Crystal  Space group  Method  Remark  Pugh's ductility index (B/G)  Longitudinal wave speed cL [km s⁻¹]  Shear wave velocity [km s⁻¹]  Debye velocity [km s⁻¹]  T_Debye [K]  Minimum lattice thermal conductivity [W/m·K]  lab value
ScNiBC  P4/nmm  r2SCAN  metallic, and in good metals electrons carry most of the heat  1.74  8.16  4.66  5.17  701  2.0  -
LiInGeO4  Pnma  r2SCAN  -  1.82  5.84  3.29  3.66  480  1.3  -
Sr2Nb5O9  P4/mmm  r2SCAN  metallic, and in good metals electrons carry most of the heat  1.81  7.39  4.17  4.64  588  1.6  -
Au6Ge2Sb  C2/m  r2SCAN  metallic, and in good metals electrons carry most of the heat  5.67  3.08  1.16  1.32  145  0.41  -
LaCo3  R-3m  r2SCAN  metallic, and in good metals electrons carry most of the heat  2.70  4.32  2.15  2.42  274  0.70  -
LiSiBO4  I-4  r2SCAN  -  1.33  8.60  5.27  5.81  820  2.4  -
Al11O15N  P1  r2SCAN  -  1.72  10.3  5.89  6.55  931  2.8  -
Sc2MnZn3  P63/mmc  r2SCAN  metallic, and in good metals electrons carry most of the heat  1.58  5.33  3.12  3.46  402  0.98  -
double perovskite Ca2InNbO6  -  r2SCAN  -  1.95  7.31  4.03  4.49  577  1.6  -
IrZn2  P4/mmm  r2SCAN  metallic, and in good metals electrons carry most of the heat  2.36  4.56  2.38  2.66  310  0.79  -
Sr6FeIr2O12  C2/m  r2SCAN+U  metallic, and in good metals electrons carry most of the heat  1.93  5.96  3.30  3.68  456  1.2  -
Ba2Ag2AsP  P-6m2  r2SCAN+rVV10  -  1.57  4.08  2.39  2.65  265  0.55  -
AgGa  Pnma  r2SCAN  metallic, and in good metals electrons carry most of the heat  3.25  3.78  1.76  1.99  228  0.60  -
LaCoC2  Cc  r2SCAN  -  2.09  6.15  3.32  3.71  463  1.3  -
Ta2PdSe4S2  C2/m  r2SCAN+rVV10  metallic, and in good metals electrons carry most of the heat  1.92  3.20  1.77  1.98  212  0.49  -
Mg3Sb2  R-3c  r2SCAN+rVV10  -  1.82  4.23  2.38  2.65  262  0.55  Mg3Sb2 (P-3m1): longitudinal speed of sound 3.794 km/s (polycrystal, resonant ultrasound spectroscopy), transverse speed of sound 1.98 km/s, Debye temperature 241 K (single crystal, calorimetric, T^3 term of low-temperature heat capacity)